Task: estimate the r2SCAN meta-GGA result for Co2CuNb3 (P4/mmm).
Answer: unit-cell edge length a 2.749 Å, cell length c 11.26 Å, crystal density 8.984 g/cm^3, average nearest-neighbor distance 2.661 Å and average distance from Nb to its 12 nearest neighbors 2.718 Å

Task: estimate the DFT (PBEsol) result for SrCu2Si2 (Fmmm) (remark: doubtful: the k-mesh, or the interpolation on it, may be too coarse).
Answer: unit-cell edge length a 5.853 Å and cell length b 5.866 Å

Q: What does HSE06+D3 give for potassium triniobate (KNb3O8) (Cmcm)?
A: The unit-cell edge length a is 3.770 Å, the cell length b is 21.045 Å and the cell length c is 8.865 Å.
Measurements on it find a = 3.799, b = 21.16, c = 8.903 Å (diffraction, on the paper's own axes).

Q: What does r2SCAN meta-GGA give for a substitutional yttrium impurity at the lanthanum site in Au2La3Mg3Pd (P31m) (1 of 9 replaced)?
A: The unit-cell edge length a is 7.852 Å, the cell length c is 4.164 Å, the average nearest-neighbor distance at the 11-coordinate dopant site is 3.292 Å and the relative variation of the volume per atom is -1.318 %.

Q: What does r2SCAN meta-GGA give for Cs3In3P2 (R-3m)?
A: The unit-cell edge length a is 6.065 Å, the cell length c is 25.41 Å, the crystal density is 4.955 g/cm^3 and the average nearest-neighbor distance is 3.154 Å.

Q: What does r2SCAN meta-GGA give for Nb5WCo4 (P4/mmm) (+0.75% uniaxial strain along [001])?
A: The unit-cell edge length a is 3.195 Å, the cell length c is 14.36 Å, the crystal density is 10.02 g/cm^3, the average nearest-neighbor distance is 2.663 Å, the minimum first-shell coordination distance d_min of W is 2.758 Å and the distance from W to its farthest first-shell neighbor is 3.195 Å.

Q: What does r2SCAN+D3(BJ) give for Ba2BiSb3O8 (Cm)?
A: The unit-cell edge length a is 19.71 Å, the cell length b is 4.270 Å, the cell length c is 6.813 Å, the crystal density is 5.703 g/cm^3, the average nearest-neighbor distance is 2.080 Å and the β angle of the conventional unit cell is 97.20 °.

Q: What does DFT (PBEsol) give for Co2IrTi3 (P-3m1)?
A: The unit-cell edge length a is 4.237 Å, the cell length c is 10.37 Å, the crystal density is 9.345 g/cm^3, the average nearest-neighbor distance is 2.544 Å, the minimum first-shell coordination distance d_min of Ir is 2.595 Å and the distance from Ir to its farthest first-shell neighbor is 3.004 Å.

Q: What does DFT (PBEsol) give for In substituting for Cd in CsCl-type TmCd (Pm-3m) (1 in 16)?
A: The unit-cell edge length a is 3.702 Å, the average nearest-neighbor distance at the 8-coordinate dopant site is 3.215 Å and the relative variation of the volume per atom is 0.152 %.

Task: estimate the r2SCAN meta-GGA result for Pt2S4Te2Zr (C2/m).
Answer: unit-cell edge length a 18.57 Å, cell length b 3.621 Å, cell length c 6.589 Å, crystal density 6.497 g/cm^3, average nearest-neighbor distance 2.498 Å and β angle of the conventional unit cell 93.73 °

Task: estimate the r2SCAN meta-GGA result for Cd2Hg3S3Se2 (Imm2) (+1.2% biaxial strain parallel to (001)).
Answer: unit-cell edge length a 4.308 Å, cell length b 4.312 Å, cell length c 29.36 Å, crystal density 6.582 g/cm^3, average nearest-neighbor distance 2.586 Å and minimum first-shell coordination distance d_min of Hg 2.577 Å

Task: estimate the r2SCAN+D3(BJ) result for C4H6I2N2Zn (Cmcm) (at 0.5 GPa).
Answer: unit-cell edge length a 8.464 Å, cell length b 10.87 Å, cell length c 10.47 Å, crystal density 2.766 g/cm^3, average nearest-neighbor distance 1.358 Å and minimum first-shell coordination distance d_min of H 1.087 Å
In experiments on C4H6I2N2Zn (Cmcm), a = 8.705, b = 11.391, c = 10.512 Å (220 K, diffraction, on the paper's own axes).

Q: What does r2SCAN meta-GGA give for Cd2MgTe6Zn3 (Pmm2)?
A: The unit-cell edge length a is 4.452 Å, the cell length b is 4.455 Å, the cell length c is 19.09 Å, the crystal density is 5.309 g/cm^3 and the average nearest-neighbor distance is 2.712 Å.

Task: estimate the r2SCAN meta-GGA result for Ca3NSb2Sc (Immm).
Answer: unit-cell edge length a 4.514 Å, cell length b 4.722 Å, cell length c 16.02 Å, crystal density 4.113 g/cm^3, average nearest-neighbor distance 2.617 Å and average distance from Sb to its 9 nearest neighbors 3.238 Å

Task: estimate the optB86b-vdW result for B5CdK3O10 (P2_1/c).
Answer: unit-cell edge length a 7.520 Å, cell length b 18.771 Å, cell length c 8.380 Å and unit-cell angle β 120.40 °

Q: What does r2SCAN meta-GGA give for Ni3Se4V (P-43m)?
A: The unit-cell edge length a is 5.399 Å.